r2SCAN gives Cs2Na2CeO4 [C2/m] an energy separation between the two highest valence bands of 0.05 eV. r2SCAN+rVV10 gives GeNF [Cmc21] an energy above the ground-state hull of 29 meV/atom, an E_coh per atom of 4.46 eV per atom and a crystal density of 4.63 g cm⁻³. HSE06 predicts that TiNb3(PO4)6 [P1] has a calculated electronic band gap of 1.2 eV. r2SCAN gives BiAsO4 (bismuth(III) arsenate) [I41/a] an effective mass of holes in the a–b plane of 1.2 m_0 and a mh* along c of 1.5 m_0. HSE06 gives YAgSnS3 [C2/m] a calculated electronic band gap of 1.5 eV. HSE06 predicts that P on W's site in amorphous WO3 (remark: this method missed its lab check; a learned potential made the glass; only 2 of 6 sites gave a value) has a σ[ε_vert(-1→0) − E_VBM] over sites of 0.11 eV. r2SCAN gives Hf2RhGa2 [P4/mbm] a mean net atomic charge of Hf from Bader analysis of 1.50 e, a mean net atomic charge of Rh from Bader analysis of -1.23 e and a mean net atomic charge of Ga from Bader analysis of -0.89 e. r2SCAN+rVV10 gives P63/mmc Co(0001) deposited on P63mc AlN(0001)A, lattice match 2 a minimum interfacial distance of 2.06 Å. r2SCAN+rVV10 gives C12H24CaCl2N6O7 [C2] an energy above the ground-state hull of 126 meV/atom, an E_coh per atom of 4.50 eV per atom and a crystal density of 1.60 g cm⁻³. r2SCAN predicts that trigonal V6C5 has a square root of the c-axis mean-square displacement (MSD) of V at 298 K of 0.050 Å, a √⟨u_⊥c²⟩ of V at 298 K of 0.050 Å, a square root of the c-axis mean-square displacement (MSD) of C at 298 K of 0.056 Å and a √⟨u_⊥c²⟩ of C at 298 K of 0.057 Å. HSE06 predicts that a N-on-Si antisite defect in Ho2Si4CN6 [P21/c] (at (0.5, 0.52, 0.25) on a 4e lattice site) (remark: further charges may be stable; 4f levels left out) has a (+/0) donor level above the valence band of 2.31 eV, a (+/0) donor level below the conduction band of 2.11 eV, a (0/-) acceptor level above the valence band of 2.44 eV and a (0/-) acceptor level below the conduction band of 1.98 eV. r2SCAN gives a Hf vacancy complexed with Ti incorporated on the Hf sublattice in monoclinic hafnium dioxide [P21/c] (remark: the host may rearrange around Ti_Hf–v_Hf(-2); Ti_Hf–v_Hf(-4) may not be converged; Ti_Hf–v_Hf can rearrange into a lower defect) a (2-/4-) transition level above the valence band of 1.21 eV. HSE06 gives V4SiTe4S4 [F-43m] a calculated direct gap Eg^dir of 0.89 eV. r2SCAN predicts that HfRh5As [P4/mmm] has a bulk modulus of 223 GPa. r2SCAN predicts that Hg2PbBi5 [Cm] (biaxial ε∥ = +2.4%, (010) plane) has a density of states within about 0.2 eV of the Fermi energy of 0.459 states/eV per atom. HSE06 predicts that CaAg2SnF8 [P2/m] has an electronic part of the relative permittivity (εel) of 2.37, a refractive index of 1.54, a birefringence magnitude of 0.030, a reflectivity below the band gap of 0.045 and an electronic part of the polarisability (αel) of 13.0 Å³ per formula unit. r2SCAN gives HfTi2MoC2N2 [C2] (C2 ordered phase) a density of states within about 0.4 eV of the Fermi energy of 0.342 states/eV per atom and an energy difference ΔE with respect to the Imm2 ordered configuration of -8.759 meV/atom. r2SCAN+rVV10 predicts that P4/mmm FePd(101) deposited on P42/n Ag4SiO4(110) (remark: this method failed a lab check: work of separation) has a work per unit area to separate the interface into two free surfaces of 2.22 J/m2. r2SCAN predicts that Rb2CaBe2S4 [C2/m] has a ΔEf of -1.5 eV per atom. HSE06 predicts that Sr3ScCrO6 [R-3c] has a calculated electronic band gap of 4.7 eV. r2SCAN gives Sc3CoRu2Ga3 [P-62m] a real dielectric function ε1(633 nm) of -0.56 and an absorptive part ε2 of the complex permittivity for 633 nm light of 17. HSE12 predicts that NaAlSiSe4 [I-4] has a calculated electronic band gap of 4.1 eV. r2SCAN+SOC gives holes in Ba3ThSe7 [Imm2] (remark: The undoped crystal's own electrons and holes change the coefficient by 10 μV/K or more up to 10¹⁹ per cm³ at 900 K, and the second set's often at heavier doping and lower temperature too. Those values hang on the gap, and on giving electrons and holes the same relaxation time. r2SCAN usually makes a gap too narrow. HSE06 gives these bands a gap of 1.72 eV) a Seebeck coefficient (1e+18 cm⁻³ doping, 300 K) of 598 μV K⁻¹, a Seebeck coefficient (1e+19 cm⁻³ doping, 300 K) of 402 μV K⁻¹, a Seebeck coefficient (1e+20 cm⁻³ doping, 300 K) of 226 μV K⁻¹ and a Seebeck coefficient (1e+21 cm⁻³ doping, 300 K) of 84 μV K⁻¹. r2SCAN+U gives MnWO4 (manganese(II) tungstate) [Cmcm] a mean atomic volume of 14 Å3/atom. Measurements on MnWO4 (P2/c) find a volume of 11.53 Å³/atom (diffraction).